First-principles data

Calculations on Fe<sub>2</sub>(C<sub>2</sub>O<sub>4</sub>)(HPO<sub>4</sub>)<sub>2</sub>·2H<sub>2</sub>O (space group No. 2) with r2SCAN+rVV10 yield a total magnetic moment per atom of 0.00 Bohr magnetons per atom.
With DFT-r2SCAN, we obtain for Sc3Cu2Ga3 (space group Cmcm) a real permittivity ε′ at 633 nm of -3.4 and an imaginary part of the dielectric function at 633 nm of 14.
With DFT-r2SCAN, we obtain for Cu<sub>4</sub>PtO<sub>5</sub> (space group No. 10) (temp. 300 K) a κ<sub>L</sub> of 32 W m⁻¹ K⁻¹, an isotopically pure lattice thermal conductivity of 33 W m⁻¹ K⁻¹, a κ<sub>L</sub> at 100 nm grain size of 16 W m⁻¹ K⁻¹, a thermal diffusivity α (lattice only) of 11 mm²/s, a heat capacity at constant volume (C<sub>v</sub>) of 2.91 MJ/(m³ K) and a heat-capacity-weighted mean anharmonic linewidth relative to frequency (%) of 0.80.
With DFT-r2SCAN, we obtain for NiSi4P4 (space group P1) an imaginary dielectric function ε<sub>2</sub> (interband only) at 0.5 eV of 8.3, an imaginary dielectric function ε<sub>2</sub> (interband only) at 0.75 eV of 9.9, an imaginary dielectric function ε<sub>2</sub> (interband only) at 1 eV of 8.8, an imaginary dielectric function ε<sub>2</sub> (interband only) at 1.25 eV of 7.5, an imaginary dielectric function ε<sub>2</sub> (interband only) at 1.5 eV of 7.5 and an imaginary dielectric function ε<sub>2</sub> (interband only) at 2 eV of 9.7.
Calculations on C14H10O2 (space group P-1) with r2SCAN+rVV10 yield an energy above hull (E<sub>hull</sub>) of 193 meV per atom, an energy of cohesion of 5.40 eV per atom and a ρ<sub>calc</sub> of 1.47 g/cc.
Calculations on BaNiIrSi<sub>2</sub> (space group No. 119) with DFT-r2SCAN yield a DOS at E<sub>F</sub> of 0.48 per eV per atom.
With DFT-r2SCAN, we obtain for Ca<sub>2</sub>Zn<sub>16</sub>Al (space group No. 160) a V<sub>zz</sub>(Al) of -1.79 ×10²¹ V/m², an aluminum electric field gradient (EFG) asymmetry parameter of 0.00, a magnitude of the Al quadrupole coupling constant of 6.35 MHz and an Al NQR frequency ν<sub>NQR</sub> (highest line) of 1.91 MHz.
With DFT-r2SCAN, we obtain for Sc<sub>3</sub>FeC<sub>4</sub> (space group No. 71) a B<sub>0</sub> of 171 GPa.
With HSE06+SOC, we obtain for positive charge carriers (holes) in Li<sub>2</sub>SnF<sub>6</sub> (space group No. 136) a Seebeck coefficient S at T = 900 K and doping concentration 1e+18 cm⁻³ of 813 μV/K, a Seebeck coefficient S at T = 900 K and doping concentration 1e+19 cm⁻³ of 615 μV/K, a Seebeck coefficient S at T = 900 K and doping concentration 1e+20 cm⁻³ of 418 μV/K and a Seebeck coefficient S at T = 900 K and doping concentration 1e+21 cm⁻³ of 228 μV/K.
Calculations on Y<sub>2</sub>SiS (space group No. 141) (temperature: 300) with DFT-HSE06 (remark: without scattering by electrons; metallic, and in good metals electrons carry most of the heat; the lattice part leaves out scattering by electrons, so may be too high) yield a HSE06 BTE lattice thermal conductivity κ<sub>L</sub> in the best-conducting direction at 300 K of 15.89 W m⁻¹ K⁻¹, a directionally averaged lattice thermal conductivity κ<sub>L</sub> of the isotopically pure crystal at 300 K from the HSE06 phonon BTE of 14.48 W m⁻¹ K⁻¹, a lattice thermal conductivity along the a axis at 300 K from the Boltzmann transport equation with HSE06 of 15.89 W m⁻¹ K⁻¹, a lattice thermal conductivity along the b axis at 300 K from the Boltzmann transport equation with HSE06 of 15.89 W m⁻¹ K⁻¹ and a lattice thermal conductivity along the c axis at 300 K (BTE, HSE06) of 11.47 W m⁻¹ K⁻¹.
Calculations on cubic LuPd(100)/tetragonal BaTe<sub>2</sub>(112) with r2SCAN+rVV10 (remark: this method failed a lab check: work of separation) yield a work of separation (WoS) of 2.11 J m-2.
With r2SCAN shifted to the HSE06 gap+SOC, we obtain for Bi<sub>2</sub>InNbO<sub>7</sub> (space group No. 74) a computed optical absorption onset relative to E<sub>g</sub> of 0.28 eV, a direct absorption edge (α = 10 μm⁻¹) of 3.39 eV, a linear absorption coefficient (direct transitions, 589 nm) of 0.00 per μm and a η<sub>max</sub> of an ideal 0.5 μm thick solar cell (direct transitions only) of 4.4 %.
With DFT-r2SCAN, we obtain for AgCrSnS4 (space group Imma) (at 300 K) a phonon frequency at 50% of cumulative κ<sub>lat</sub> (grain size 100 nm) of 52 cm^-1 and a phonon frequency at 90% of cumulative κ<sub>lat</sub> (grain size 100 nm) of 207 cm^-1.
With DFT-HSE06, we obtain for CaF2-type PtAl<sub>2</sub> (+2.4% uniaxial strain parallel to [111]) a min. optical phonon freq. at Γ (imag. as negative) of 222.4 cm^-1.
With DFT-r2SCAN, we obtain for Ti<sub>3</sub>Pd<sub>2</sub>Zn<sub>3</sub> (space group No. 71) a partial DOS of Ti 3d states at E<sub>F</sub> per eV and Ti atom of 0.83, a partial DOS of Pd 4d states at E<sub>F</sub> per eV and Pd atom of 0.16 and a partial DOS of Zn 3d states at E<sub>F</sub> per eV and Zn atom of 0.011.
With DFT-r2SCAN, we obtain for L12 Pt<sub>3</sub>In (space group No. 221) an electron–phonon coupling constant λ of 0.43, a percentage of the electron-phonon coupling constant λ from the three lowest branches of 50 %, a superconducting critical temperature T<sub>c</sub> of 0.30 K, a T<sub>c</sub>^aniso of 0.36 K, a T<sub>c</sub>^McMillan of 0.34 K and an Allen-Dynes superconducting critical temperature of 0.35 K.
Calculations on Mg<sub>3</sub>ZrPt<sub>4</sub> (space group No. 123) with DFT-r2SCAN yield a DOS at E<sub>F</sub> of 0.33 per eV per atom.
Calculations on Ti3Al2 (space group R-3m) with DFT-PBEsol yield a cell volume per atom of 16.1 Å³ per atom.
With PBEsol+DMFT at 600 K with a fixed double counting, paramagnetic, we obtain for Ni<sub>2</sub>Pd<sub>2</sub>Au (space group No. 139) (double counting: fixed, kelvin: 600) a DMFT gap in the paramagnetic phase of 0.0 eV, a maximum persistent local magnetic moment along one axis in the paramagnetic state (DMFT) of 0.64 μ_B and a largest DMFT instantaneous on-site magnetic moment (z component) of 1.05 μ_B.
With Boltzmann equation in r2SCAN, with Mg's mass set to 65.4, we obtain for Bi<sub>2</sub>MgO<sub>6</sub> (space group No. 136) (temperature: 300, grain: 50, mass of: Mg, mass: 65.4) an orientationally averaged lattice thermal conductivity κ<sub>lat</sub> with boundary scattering in 50 nm grains and the mass of one element changed (r²SCAN-BTE, T = 300 K) of 6.02 W m⁻¹ K⁻¹.
With DFT-r2SCAN, we obtain for AgAuGa<sub>2</sub>Se<sub>4</sub> (space group No. 10) an electron band mass of 0.88 m_e.
Calculations on KTeF<sub>5</sub> (space group No. 57) with DFT-r2SCAN yield a K/μ of 1.70, a speed of longitudinal sound waves of 2.77 km/s, a transverse acoustic velocity of 1.59 km/s, an average elastic wave velocity v<sub>m</sub> of 1.77 km/s, a characteristic Debye temperature Θ of 203 K and a glass limit of κ<sub>lat</sub> of 0.50 W m⁻¹ K⁻¹.
With DFT-r2SCAN, we obtain for the (100) surface of Mn2Fe21B6 (space group Fm-3m) (ending in half a plane of Mn over B) a γ<sub>surf</sub> of 2.61 J m-2.
With DFT-r2SCAN, we obtain for ScNiRuZn (space group No. 47) a modulus of rigidity (G) of 70.8 GPa, a Young's modulus of 185 GPa, a negative ratio of transverse to axial strain of 0.30, a ρ<sub>calc</sub> of 8.01 g/cc, an incompressibility K of 156 GPa and an A^U of 0.38.
With DFT-r2SCAN, we obtain for Ba2IrO4 (space group I4/mmm) (-1% biaxial strain in the (110) plane) a min. optical phonon freq. at Γ (imag. as negative) of 95.50 cm^-1.
Calculations on Sr<sub>2</sub>GaSi (space group No. 5) with DFT-HSE06 yield a computed band gap of 0.00 eV.
With DFT-r2SCAN, we obtain for LaCu4Ga6 (space group P-6m2) a real permittivity ε′ at 633 nm of -17 and an imaginary part of the dielectric function at 633 nm of 28.
With DFT-r2SCAN, we obtain for LaAu<sub>3</sub>Al<sub>7</sub> (space group No. 167) a lanthanum 5d occupation number per atom of 2.5, an occupied La 5d band centre relative to E<sub>F</sub> of -2.61 eV, a lanthanum 4f occupation number per atom of 0.2, an occupied La 4f band centre relative to E<sub>F</sub> of -2.23 eV, a gold 5d occupation number per atom of 9.5 and an occupied Au 5d band centre relative to E<sub>F</sub> of -5.97 eV.
With r2SCAN+rVV10, we obtain for Pt<sub>2</sub>AuZn<sub>7</sub> (space group No. 156) an electronic density of states near the Fermi level (within about 0.4 eV) of 0.284 states/eV per atom.
Calculations on Cu<sub>2</sub>CdSiSe<sub>3</sub>S (space group No. 8) with r2SCANh yield a computed smallest direct band-gap energy E<sub>g</sub>,dir of 1.60 eV, a computed band gap with SOC of 1.57 eV, a ρ<sub>calc</sub> of 5.18 g/cc and a formation energy with respect to competing phases of 6 meV per atom.
Calculations on ZrRh<sub>2</sub> (space group No. 12) with DFT-r2SCAN yield a partial DOS of Zr 4d states at E<sub>F</sub> per eV and Zr atom of 0.43 and a partial DOS of Rh 4d states at E<sub>F</sub> per eV and Rh atom of 0.74.
With DFT-r2SCAN, we obtain for AlAs (space group P42/mnm) (-2.4% uniaxial strain along [110]) (remark: without LO-TO splitting) a top zone-centre optical mode of 383 cm^-1. In experiments on unstrained AlAs (zinc blende, F-43m), the highest zone-centre phonon is 363 cm⁻¹ (Raman).